Calculated properties

PbNi3 in Pm-3m / r2SCAN (remark: doubtful: the average over energy may be far from the value at the Fermi level itself, and can even change the other way) / mean density of states in a window of roughly ±0.2 eV centred on EF: 0.666 states/eV per atom / mean magnitude of the group velocity on the Fermi surface: 1.419 10⁵ m/s
ordered Mg0.5Cd0.5Ag in Fm-3m / rSCAN / volume per atom: 18 Å³/atom [experiment: volume 18.29 Å³/atom (diffraction)]
manganese(III) arsenate (MnAsO4) in Cmcm / r2SCAN (remark: the magnetic order is undecided) / highest magnetic moment on any atom: 3.23 Bohr magnetons / saturation magnetisation μ_0M_s: 0.00 T / E(lowest non-FM order) − E(FM): -0.4 meV per magnetic atom
B1 potassium fluoride (110) surface, 9.4 Å film / PBE+D3(BJ) / VBM depth below vacuum: 5.6 eV [experiment: KF (Fm-3m): surface ionisation energy 10.44 eV (photoelectric threshold)]
RuSr2H4 in Cmcm / r²SCANh / volume per atom: 16 Å³/atom
Bi2Ag3RbCs2 in R-3m / r²SCAN+rVV10 / density: 6.19 g/cc / cohesive energy: 2.42 eV/atom
boron nitride (BN) in P-6m2, ultrathin sheet, 5 layers / rev-vdW-DF2 / cleaving energy: 0.4 J m-2
Cu2La2BaO6 in I4/mmm / r2SCAN / density: 6.88 g/cc / formation energy ΔEcp relative to the most competing phases: 22 meV atom⁻¹ / cohesive energy: 5.64 eV/atom